Simulation summary

Calculations on an orthorhombic perovskite NaMgF3(101)/rhombohedral KLaO2(10-14) stack with r2SCAN+rVV10 yield a work of interfacial separation of 1.62 J/m2, a shortest film–substrate distance of 2.07 angstrom and an interface dipole Δ of 1.71 eV.
With DFT-r2SCAN, we obtain for Sr5CoP4 (Cmmm) a theoretical bandgap energy of 0.36 eV.
With r2SCAN with HSE06 band edges, we obtain for Zn vacancy in defect chalcopyrite ZnGa2S4 (I-4) (remark: further charges may be stable) an unpaired-electron count n_unp at a net charge of -2 of 0.00.
Calculations on Cr2OTeBr2 (Pmmn) (at 1 GPa) with rVV10 yield a V/N of 21.8 Å3/atom.
Calculations on Pd2YGe (Pnma) with DFT-r2SCAN yield a Drude plasma frequency of 2.34 eV, a r.m.s. Fermi speed of 3.41 ×10⁵ m/s, a product of resistivity and mean free path of 32.9 ×10⁻¹⁶ Ω m², a ħω_p,min of 1.91 eV, a maximum Drude plasma frequency of 2.80 eV and a ρλ along the most favorable axis of 23.7 ×10⁻¹⁶ Ω m².
Calculations on AlCuSe2 (P3m1) with DFT-HSE06 yield a theoretical smallest direct gap of 0.156 eV. Measurements on AlCuSe2 (I-42d) find a band gap of 2.67 eV (295 K).
Calculations on a solid solution of lanthanum in tungsten at a temperature of 850 K with DFT-r2SCAN yield a free energy change per solute atom on segregation from the bulk to grain boundaries of -2.809 eV, a segregation energy at the most favorable site of -3.476 eV and a volume change per solute atom of 7.480 Å3.
Calculations on BaCuO2(O2) (P-1) with r2SCAN+U yield a V/N of 15.0 Å3/atom.
Calculations on Hf6Co5Ni (Immm) with r2SCAN with spin–orbit coupling yield a magnetic anisotropy energy density of 0.24 MJ/m³, an E_MCA of 0.057 meV per magnetic atom and a magnetic polarization J (spin only) of 0.25 T.
Calculations on SrAuIn (Pnma) (+1.5% biaxial strain in the (001) plane) with PET-OMat-S (machine-learned potential) yield an energy relative to the unstrained structure of 1.636 meV per atom and an avg. in-plane stress (+ = tension) of 0.558 GPa.
With DFT-r2SCAN, we obtain for Ga3Sc (P63/mmc) a number of electrons in occupied 3d states per Sc atom of 2.0, a centroid of the occupied Sc 3d PDOS (EF = 0) of -2.19 eV, a number of electrons in occupied 4s states per Ga atom of 1.1, a centroid of the occupied Ga 4s PDOS (EF = 0) of -6.32 eV, a number of electrons in occupied 4p states per Ga atom of 2.1 and a centroid of the occupied Ga 4p PDOS (EF = 0) of -3.92 eV.
With DFT-r2SCAN, we obtain for InAgGeTe4 (I-4) a ΔHf of -0.23 eV/atom.
With DFT-r2SCAN, we obtain for CuCo3 (R-3m) a lightness in the CIE L*a*b* color space of 83, a CIELAB a* (+ red, − green) of 1, a CIELAB b* of 4 and a CIELAB chroma C* of 4.
With r2SCAN with spin–orbit coupling, we obtain for hole-type charge carriers in Mo2ScTlO8 (P-3m1) a S (300 K, doping 1e+18 cm⁻³) of 645 uV/K, a S (300 K, doping 1e+19 cm⁻³) of 448 uV/K, a S (300 K, doping 1e+20 cm⁻³) of 262 uV/K and a S (300 K, doping 1e+21 cm⁻³) of 111 uV/K.
Calculations on TiNi2Si2Bi (P63/mmc) with DFT-r2SCAN yield a theoretical bandgap energy of 0.00 eV.
With HSE06 with spin–orbit coupling, we obtain for GaP/Al0.5Ga0.5P on Al0.5Ga0.5P(001) a band offset CBM(Al0.5Ga0.5P) − CBM(GaP) of -0.260 eV, a band offset VBM(GaP) − VBM(Al0.5Ga0.5P) of 0.311 eV, a theoretical bandgap of GaP of 2.18 eV and a theoretical bandgap of Al0.5Ga0.5P of 2.23 eV.